Within PBEsol+SOC, inverse Heusler Mn₂CoGe (-2.25% biaxial strain in the (001) plane, other dimensions held) is found to have a net magnetic moment μ of 0.75 μB per atom. Measurements on unstrained Mn2CoGe (F-43m) find a saturation moment per atom of 0.7475 μB (polycrystal, 5 K, SQUID).